Simulation summary

CuGaHg2Se4 (C2, No. 5) | r2SCAN meta-GGA | lattice constant a 8.392 Å | lattice constant b 11.56 Å | lattice constant c 5.935 Å | density 6.935 g/cm³ | mean distance to the nearest neighbour 2.480 Å
L12 Pt3Sc (Pm-3m, No. 221) | r2SCAN+rVV10 | lattice constant a 3.963 Å; vs lab value: a = 3.958 Å (diffraction)
HfO4Sn (I-4m2, No. 119), niobium incorporated on the hafnium sublattice, 1 in every 5 substituted | r2SCAN meta-GGA | lattice constant a 3.960 Å | lattice constant c 10.63 Å | mean distance from the doped site to its 6 nearest neighbours 2.016 Å | change in volume per atom 0.484 %
AgGa2Pt2 (P4/mbm, No. 127) | r2SCAN meta-GGA | lattice constant a 7.476 Å | lattice constant c 2.819 Å | density 13.44 g/cm³ | mean distance to the nearest neighbour 2.609 Å | shortest distance between two atoms 2.557 Å